First-principles data

PBE gives Zr9Os8Cl2 (space group P-4m2) a net magnetic moment μ of 0.00 Bohr magnetons per atom.
HSE06@PBE gives an isolated sheet of WSSe (space group P-3m1) (2 layers) a calculated minimum direct band gap of 2.321 eV. When WSSe (alloy, P63/mmc) is measured, the optical gap is 1.77 eV (1 layer, micro-photoluminescence peak).
Stillinger-Weber (force field) gives CdHgS2 (space group P3m1) a cell volume per atom of 25.0 Å^3/atom.
r2SCAN predicts that RbMn4O8 (space group C2/m) (remark: the magnetic order is undecided) has a maximum on-site magnetic moment of 2.74 μ_B, a saturation magnetisation μ_0M_s of 0.00 T, an absolute spin polarisation at the Fermi level of 0.0 % and an energetic preference for ferromagnetism over the lowest-lying alternative ordering of -6 meV per magnetic atom.
r2SCAN predicts that Y2TcH6 (space group Fm-3m) (remark: the magnetic order is undecided) has a maximum on-site magnetic moment of 0.08 μ_B, a saturation magnetisation μ_0M_s of 0.07 T, an absolute spin polarisation at the Fermi level of 31 % and an energetic preference for ferromagnetism over the lowest-lying alternative ordering of 2 meV per magnetic atom.
r²SCAN+U gives BaNi2TeO6 (space group P312) a ρ of 5.42 g/cc.
r2SCAN gives Li3Ru4O9 (space group C2/m) a maximum on-site magnetic moment of 0.87 μ_B, a saturation magnetisation μ_0M_s of 0.22 T, an absolute spin polarisation at the Fermi level of 97 % and an energetic preference for ferromagnetism over the lowest-lying alternative ordering of 14 meV per magnetic atom.
PET-OMat-S (machine-learned potential) predicts that face-centered cubic Pt has a cell volume per atom of 15.6 Å^3/atom. In the lab, it shows a volume of 15.09 Å³/atom (diffraction).
LDA predicts that CaMg2C3N6 (space group C2/m) has a cell volume per atom of 11.4 Å^3/atom.
HSEsol predicts that tetragonal perovskite PbTiO3 has a calculated energy gap of 2.87 eV.
r²SCAN+rVV10 gives Cs2LiScCl6 (space group Fm-3m) a centroid of the occupied Cs p-projected density of states of -5.65 eV.
PBEsol predicts that LiGaSb (space group P63/mmc) has an out-of-plane (c-axis) ρλ product of 10.83 10⁻¹⁶ Ω m².
r2SCAN gives SrBaF4 (space group P4/mmm) an electron effective mass m* of 0.59 m_e.
derived from perturbation theory for the dielectric response (r²SCAN) predicts that CoTeCl (space group C2/m) has a difference between the two highest principal refractive indices of 0.284.
r²SCAN+U predicts that Cs2CaFeHf2F14 (space group Amm2) (remark: the magnetic order is undecided) has a maximum on-site magnetic moment of 3.54 μ_B, a saturation magnetisation μ_0M_s of 0.14 T and an energetic preference for ferromagnetism over the lowest-lying alternative ordering of 0.0 meV per magnetic atom.
PBE-1/2 predicts that RbLaSe2 (space group R-3m) has a difference between the minimum direct gap and the fundamental gap in PBE-1/2 of 0.21 eV.
HSE06+D3 predicts that Cu4TiSe4 (space group P-43m) has a net magnetic moment μ of 0.00 Bohr magnetons per atom.
PBE gives Li2Cu2HfSe4 (space group P-42m) a calculated energy gap of 1.82 eV.
r2SCAN predicts that hawleyite (CdS) (at 8 GPa) has a calculated minimum direct band gap of 1.768 eV. Experiment gives CdS (sphalerite, F-43m) at ambient pressure a band gap of 2.4 eV.
r2SCAN gives Mg6AuSb2 (space group P63/mcm) a ρ of 4.62 g/cc, a ΔE vs. competing phases of 439 meV per atom, a cohesive energy of 2.13 eV/atom and an electronic density of states at the Fermi level N(EF) of 0.43 per eV per atom.
PBE gives Na2PdC2 (space group P-3m1) (+2% biaxial strain in the (0001) plane) an E_strain of 1.761 meV per atom and a mean in-plane normal stress in the tension-positive convention of 1.171 GPa.
r2SCAN predicts that HfZrB8 (space group Amm2) has an incompressibility of 244 GPa.
HSEsol predicts that K2CuBi (space group Cmcm) has a calculated Eg^dir of 1.55 eV, a ρ of 4.37 g/cc and a ΔE vs. competing phases of 23 meV per atom.
r²SCAN+rVV10 gives TlAlF6 (space group P21/c) a ρ of 5.64 g/cc, a ΔE vs. competing phases of 47 meV per atom and a cohesive energy of 4.37 eV/atom.